First-principles data

Li3Ca4Zn5 [Pm] / DFT (r2SCAN) / ΔE_f: -0.19 eV atom⁻¹
brannerite-type MnV2O6 / r2SCAN+rVV10 / density ρ: 4.28 g/cc / formation energy with respect to competing phases: -12 meV per atom / atomization energy per atom: 5.88 eV atom⁻¹
K4Li3Be3(BF4)F12 [Cc, #9] / hybrid DFT (HSE06) / calculated bandgap energy: 9.03 eV
Li2BeF4 [Pmn21] / DFT (r2SCAN) / atomic volume: 10.2 Å³/atom [measured: Li2BeF4 (R-3): volume 10.82 Å³/atom (diffraction)]
(CO2)(BrCl) [P2_1, #4] / r2SCAN+rVV10 / density ρ: 2.53 g/cc / formation energy with respect to competing phases: 48 meV per atom / atomization energy per atom: 4.08 eV atom⁻¹
LiCrO(SO4) [C2/c, #15] / r2SCAN+U / atomic volume: 10.8 Å³/atom
delafossite CuGaO2, +2.4% equibiaxial strain in (0001) / DFT-PBEsol / wavenumber of the lowest-lying optical phonon at the Brillouin zone centre (negative if imaginary): 129.9 1/cm / isotropic average of the lattice thermal conductivity tensor at 300 K: 20.57 W/m-K / lattice contribution to the thermal conductivity normal to the c axis at 300 K: 14.71 W/m-K
Na3NbO4 [C2, #5] / r2SCAN+rVV10 / atomic volume: 12.1 Å³/atom [measured: Na3NbO4 (C2/m): volume 12.25 Å³/atom (300 K, diffraction)]
NaVH4 [P4mm, #99] / DFT (r2SCAN) / density ρ: 2.57 g/cc / formation energy with respect to competing phases: 42 meV per atom / atomization energy per atom: 2.71 eV atom⁻¹ / DOS at E_F: 0.05 per eV per atom
A15 Mo3Ga [Pm-3n] / DFT (r2SCAN) / ΔE_f: -0.19 eV atom⁻¹ [measured: formation enthalpy -66.4 kJ/mol (powder, high-temperature direct synthesis calorimetry)]
LaRu2P2 [I4/mmm, #139] / DFT-PBEsol / atomic volume: 17.1 Å³/atom
paraelectric SbSI / r2SCAN+rVV10 with independent particles and r2SCAN+rVV10's gap / ε_∞ (IPA): 10.40 / spread of the absorption onset energy E_onset between polarisations: 0.12 eV [measured: SbSI (phase not stated): electronic permittivity 10 (along c, 295 K)]
KSr2IO6 [R-3, #148] / hybrid DFT (HSE06) / calculated bandgap energy: 4.85 eV
Hg3V2O8 [P21/c] / r2SCAN+rVV10 / net magnetization: 0.00 μB per atom
arsenopyrite-type FeAsSe, temperature: 300 / Boltzmann equation in PET-MAD, on a structure that the potential relaxed and DFT didn't / coherence (tunnelling) conductivity normalised to total κ_L at 300 K (BTE, MLIP force constants): 1 % / 4ph share of the total scattering rate of heat-carrying phonons at 300 K (phonon BTE with an ML potential): 3 % / Λ at κ_cum/κ_L = 0.5 (MLP-based phonon BTE, 300 K): 63.9 nm
Ba3Ti2GeO9 [Cm, #8] / DFT (r2SCAN) / electronic contribution to the dielectric constant: 5.32 / frequency of the lowest-lying optic mode at the zone centre: 77 1/cm / ω_max(Γ) with LO–TO splitting: 737 1/cm / mean polar phonon frequency: 89 1/cm
MgHfF6 [P312] / PBE0 / atomic volume: 13.5 Å³/atom
ScAg2Ga [Fm-3m, #225] / DFT-PBEsol / density of states N(E) averaged over approximately E_F ± 0.2 eV: 0.364 states/eV per atom / average band velocity magnitude at E_F: 6.392 10⁵ m/s / Hill shear modulus: 21.34 GPa / VRH Young's modulus: 59.97 GPa / elastic constant C11: 110.5 GPa / elastic constant C12: 103.1 GPa
half-Heusler ScNiSb [F-43m], -1.2% uniaxial strain along [001] / WC / atomic volume: 18.2 Å³/atom
Na4CdO3 [Imm2] / r2SCAN, with polar phonons by Feynman's polaron / phonon-renormalised electron mass (Fröhlich polaron): 0.503 m₀
Ni3C [P6_322, #182] / DFT (r2SCAN) / atomic volume: 9.6 Å³/atom
La3Cr4O12 [Pmmm] / DFT-PBE / net magnetization: 0.00 μB per atom
wurtzite GaN [P63mc], -3% uniaxial strain along [0001] / DFT-PBEsol / E_strain: 11.25 meV per atom / uniaxial stress σ (positive in tension): -10.37 GPa
AgBiO2 [R-3m, #166] / DFT-PBEsol / atomic volume: 14.9 Å³/atom
WS2, atomically thin sheet / RPBE / calculated minimum vertical band gap: 1.941 eV
CoPd2S4 [Fd-3m], double counting: fixed, kelvin: 600 / PBEsol+DMFT at 600 K with a fixed double counting, paramagnetic / PM-state E_gap (DMFT): 0.0 eV / effective mass enhancement from dynamical mean-field theory: 1.4 / DMFT Sommerfeld coefficient per mole of formula units: 11.4 mJ/(mol K²) / maximum persistent local magnetic moment along one axis in the paramagnetic state (DMFT): 0.4 Bohr magnetons / largest instantaneous local magnetic moment along one axis from DMFT: 1.60 Bohr magnetons
CaPb3 [Pm-3m, #221], constrained to the LaPb3 lattice / DFT-PBEsol / wavenumber of the lowest-lying optical phonon at the Brillouin zone centre (negative if imaginary): 41.19 1/cm
CrB-type CaSi [Cmcm], (001) surface, 9.7 Å film / DFT-PBEsol / mean distance to the closest neighbouring atom: 2.730 Å / z_max − z_min of the slab's atomic positions: 8.188 Å / minimum interatomic distance: 2.368 Å
Zn2Os(CN)6 [Immm, #71] / r2SCAN+rVV10 / density ρ: 2.37 g/cc / formation energy with respect to competing phases: 180 meV per atom / atomization energy per atom: 5.71 eV atom⁻¹
BiIr2NbS8 [Pmn21], -2% biaxial strain in the (001) plane / PBE+D3(BJ) / atomic volume: 19.5 Å³/atom
HfSiC2 [R3m], +2% uniaxial strain along [0001], other dimensions held / rSCAN / calculated minimum vertical band gap: 1.531 eV
TaVC2 [P-6m2, #187] / DFT-PBEsol / wavenumber of the lowest-lying optical phonon at the Brillouin zone centre (negative if imaginary): 259.8 1/cm